Computed values

Q: What does DFT-r2SCAN give for rhombohedral Ce2Ir3Be in R-3m?
A: The calculated bandgap is 0.00 eV.

In experiments on MgSiAs2 (I-42d), the optical gap is 1.83 eV (at an unstated temperature).
Q: What does PBEsol0 give for chalcopyrite MgSiAs2 in I-42d?
A: The calculated bandgap is 2.33 eV.

Q: What does DFT-HSE06 give for monoclinic LuTaO4 in P2/c (+1.6% uniaxial strain along [010])?
A: The calculated bandgap is 6.10 eV.

Task: estimate the an optimally tuned hybrid with spin-orbit coupling result for monoclinic PbZrO4 in P2/c.
Answer: calculated bandgap 3.58 eV

Task: estimate the DFT-HSE06 result for tetragonal C16H4AgCl4N8 in I41/a.
Answer: calculated bandgap 0.00 eV

Q: What does DFT-HSE06 give for orthorhombic TeSe2 in Cmmm?
A: The calculated bandgap is 0.00 eV.

Task: estimate the PBE0-1/3 result for orthorhombic Sb2Te5 in Fdd2.
Answer: calculated bandgap 2.00 eV

Task: estimate the DFT-HSE06 result for monoclinic Cu2MgSiTe3S in Cm.
Answer: calculated bandgap 1.71 eV

Q: What does DFT-HSE06 give for orthorhombic Na2UO4 in Pccn?
A: The calculated bandgap is 3.98 eV.

Q: What does DFT-HSE06 give for rhombohedral CsKSn2O3 in R-3m?
A: The calculated bandgap is 1.74 eV.

Task: estimate the DFT-HSE06 result for trigonal Ni2Zn2Ge in P-3m1.
Answer: calculated bandgap 0.00 eV

Task: estimate the DFT-HSE06 result for trigonal ordered Hf0.5Zr0.5Se2 in P-3m1.
Answer: calculated bandgap 1.03 eV

Q: What does DFT-r2SCAN give for monoclinic Y2Rh3Al9 in C2/c?
A: The calculated bandgap is 0.00 eV.

Task: estimate the DFT-r2SCAN result for tetragonal V2NiAl in P4/mmm.
Answer: calculated bandgap 0.00 eV

Task: estimate the PBEsol+SOC result for tetragonal MnPtPdNi5 in P4/mmm.
Answer: calculated bandgap 0.00 eV

Task: estimate the MS0 result for monoclinic Pd4Ag5 in C2/m (+1.5% biaxial strain in the (001) plane, other dimensions held).
Answer: calculated bandgap 0.00 eV